Y₁₀Ge₆C (space group P3̄1m, No. 162) by r2SCAN meta-GGA => volume 23.8 Å³ per atom
ordered Sn₀.₅Si₀.₅O₂ (space group Cmmm, No. 65), +0.5% uniaxial strain along [001] by DFT (PBE) => static permittivity 14.3
LuUO4 (space group Fddd) by r2SCAN meta-GGA => volume 12.5 Å³ per atom
CaCu₂F₈ (space group I422, No. 97) by r2SCAN meta-GGA => density 3.66 g/cm³, cohesive energy 3.83 eV/atom
Rb₅LiC₃₆F₆ (space group Pm, No. 6) by r2SCAN+rVV10 => net moment 0.00 μB per atom
MgBe₂N₂ (space group P3̄m1, No. 164) by PBE0 => calculated smallest direct gap 7.188 eV
TaMoN (space group R3m, No. 160) by r2SCAN meta-GGA => density of states within about 0.2 eV of the Fermi level 0.583 states/eV per atom, mean Fermi velocity 3.695 10⁵ m/s, shear modulus (Hill average) 56.84 GPa, Young's modulus (Hill average) 160.4 GPa, elastic constant C11 385.5 GPa, elastic constant C12 263.5 GPa
Ni₃PbN (space group Pm3̄m, No. 221) by r2SCAN meta-GGA => energy of formation 0.13 eV per atom
InAlO3 (space group R3m), -1.2% biaxial strain in the (0001) plane by DFT (PBEsol) (remark: doubtful) => hole mass (harmonic mean over directions) 1.449 m_e
Li₄PdPt (space group P6/mmm, No. 191) by DFT (PBE) => calculated band gap 0.00 eV
pyrite-type magnesium ditelluride(1 1 1), 12.3 Å film by HSE06 hybrid DFT => calculated band gap 1.38 eV
EuCo2Ge2 (space group I4/mmm) by r2SCAN meta-GGA => energy of formation -0.43 eV per atom
BaCoS2 (space group Cmcm) by r2SCAN meta-GGA => density 4.55 g/cm³, energy above competing phases 9 meV/atom, cohesive energy 4.63 eV/atom
NaVO3 (space group R3c) by r2SCAN meta-GGA => calculated least direct gap 2.61 eV [measured: NaVO3 (C2/c): band gap 3.1 eV (powder, 295 K, diffuse reflectance)]
ScAlP₂ (space group P4̄m2, No. 115) by PET-MAD-S 1.6 (machine-learned potential) => energy of formation -0.89 eV per atom
AlBAs₂ (space group P4̄m2, No. 115), -0.5% uniaxial strain along [100] by PBE+D3(BJ) => volume 17.9 Å³ per atom
Ti₄TaP₅ (space group R3̄m, No. 166) by r2SCAN meta-GGA => density 5.58 g/cm³, energy above competing phases 64 meV/atom, cohesive energy 5.56 eV/atom, states at Fermi level 0.72 per eV per atom
FeBr₂·2H₂O (space group C2/m, No. 12) by r2SCAN+U+rVV10 => volume 13.8 Å³ per atom
ordered Ge₁.₅Sn₁.₅N₄ (space group R3̄m, No. 166) by r2SCAN meta-GGA => energy of formation 0.07 eV per atom
B₂NP (space group R3m, No. 160), neutral vacant N site (Va_N), 28-atom cell, from the pure elements by DFT (PBE) (remark: doubtful: it includes the strain energy of another functional's geometry) => defect formation energy 1.96 eV
barium indium tantalate (space group Fm3̄m, No. 225) by r2SCAN+rVV10 => volume 14.2 Å³ per atom
C14 YOs2 (space group P63/mmc) by r2SCAN meta-GGA => shear modulus 49 GPa, Young's modulus 138 GPa
ZrI₂Br (space group C2/m, No. 12) by r2SCAN meta-GGA => calculated band gap 0.50 eV
KGaB₂O₅ (space group C2, No. 5) by HSE06 hybrid DFT => net moment 0.00 μB per atom
EuMnSbF (space group P4/nmm, No. 129) by r2SCAN meta-GGA => density 6.75 g/cm³, energy above competing phases -50 meV/atom, cohesive energy 4.21 eV/atom
monoclinic ZrO2 (space group P21/c), temperature: 300 by DFT (PBEsol) => lattice thermal conductivity in its best direction at 300 K by the Boltzmann equation in PBEsol 11.34 W/(m K), lattice thermal conductivity in its worst direction at 300 K by the Boltzmann equation in PBEsol 8.42 W/(m K), ratio of the best direction's lattice thermal conductivity to the worst's at 300 K by the Boltzmann equation in PBEsol 1.35, mean lattice thermal conductivity with one isotope of each element at 300 K by the Boltzmann equation in PBEsol 10.19 W/(m K), mean width of the phonons, as a share of their frequency, in PBEsol at 300 K 1.6 %, free path beyond which half of the heat is carried at 300 K by the Boltzmann equation in PBEsol 24.2 nm
ruthenium aluminide (space group P3m1, No. 156) by r2SCAN meta-GGA => density of states within about 0.2 eV of the Fermi level 0.568 states/eV per atom, mean Fermi velocity 3.770 10⁵ m/s, Drude plasma energy (mean over directions) 4.156 eV, Drude plasma energy (in the basal plane) 4.553 eV, Drude plasma energy (along c) 3.216 eV, resistivity times mean free path, ρλ (mean over directions) 13.14 10⁻¹⁶ Ω m²
K₂NaP (space group P6₃/mmc, No. 194) by r2SCAN+rVV10 => density 1.85 g/cm³, energy above competing phases -23 meV/atom, cohesive energy 2.06 eV/atom
orthorhombic magnesium silicon nitride by r2SCAN meta-GGA => hole mass in the heaviest direction 3.16 mₑ, holes' distance to the next band at their edge 0.00 eV, electrons' least distance to the next band, among the states near their edge 1.09 eV, holes' least distance to the next band, among the states near their edge 0.00 eV
K₂CS₃ (space group C2/c, No. 15) by r2SCAN meta-GGA => net moment 0.00 μB per atom
rutile SnO2 (space group P42/mnm) by HSE06@PBE => calculated band gap 2.75 eV [measured: band gap 3.5 eV (rutile)]
YCo₃Ni₂ (space group P6/mmm, No. 191), double counting: fixed, kelvin: 600 by PBEsol+DMFT at 600 K with a fixed double counting, paramagnetic => paramagnet's gap by DMFT 0.0 eV, mass enhancement by DMFT 2.1, electronic heat capacity coefficient γ by DMFT, per formula unit 77.9 mJ/(mol K²), paramagnet's largest lasting local moment along one axis by DMFT 0.7 μB, largest instantaneous local moment along one axis by DMFT 1.59 μB